First-principles data

Within r²SCAN, Co3Pt (space group Pm-3m) is found to have a bulk modulus of 208 GPa.
monoclinic KNa3Cu2P2 (space group No. 6) was studied in r²SCAN, where its electron mass (along b) equals 0.14 m_e, its electron mass (at 5° from the normal to the ab plane) equals 0.46 m_e and its electron mass (at 5° from a) equals 1.0 m_e.
monoclinic Hg2MnCl6 (space group No. 12) was studied in r2SCAN+U+rVV10, where its theoretical least direct gap equals 2.27 eV and its theoretical band gap with spin-orbit coupling equals 2.27 eV.
Within r2SCAN+rVV10 with HSE06 band edges, CdBr2(0001) [4H polytype] deposited on Mg3P2(110) is found to have a valence offset (film less substrate) of -2.73 eV and a conduction offset (film less substrate) of -1.08 eV.
The Pt 4f7/2 core level of Sr2PtIrO6 (space group C2/m) was studied in HSE, where its binding energy from the valence band top equals 70.33 eV.
Within r²SCAN, Y2Ni3Ge2 (space group C2/m) is found to have a permittivity at 633 nm (ε1) of 1.4 and a permittivity at 633 nm (ε2) of 17.
Within r²SCAN, Ti2TaSn (space group Cmcm) is found to have a states at the Fermi level of 0.86 per eV per atom.
Within HSE06 + SOC, the junction between In0.1875Ga0.8125As0.6875Sb0.3125 and Al0.5625Ga0.4375As0.4375Sb0.5625, strained to InP (001) is found to have an electron barrier from the first layer into the second of 0.799 eV, a hole barrier from the first layer into the second of 0.0808 eV, a theoretical first layer's gap of 0.569 eV and a theoretical second layer's gap of 1.45 eV.
monoclinic Na4PuO4 (space group No. 12) was studied in r²SCAN, where its electron density of states mass equals 0.90 m_e, its effective density of conduction states at 300 K equals 2.1e+19 per cm³, its distance to the next conduction band of its spin equals 0.57 eV, its hole mass equals 20 m_e, its hole density of states mass equals 19 m_e and its effective density of valence states at 300 K equals 2.1e+21 per cm³.
Within r²SCAN, tetragonal CaZr2Pt2 (space group No. 139) is found to have a states at the Fermi level per eV per atom of its element (Ca 3d) of 0.37, a states at the Fermi level per eV per atom of its element (Zr 4d) of 0.52 and a states at the Fermi level per eV per atom of its element (Pt 5d) of 0.095.
Experimentally, K3Cu(CN)4 (R3c) has a highest zone-centre phonon of 2094 cm⁻¹ (polarized infrared spectroscopy). Within r²SCAN, rhombohedral K3Cu(CN)4 (space group No. 161) (remark: without LO-TO splitting) is found to have a highest zone-center phonon frequency of 2145 cm-1.
monoclinic ScZr3Mn8 (space group No. 8) was studied in r²SCAN, where its net magnetic moment equals 0.39 μB/atom.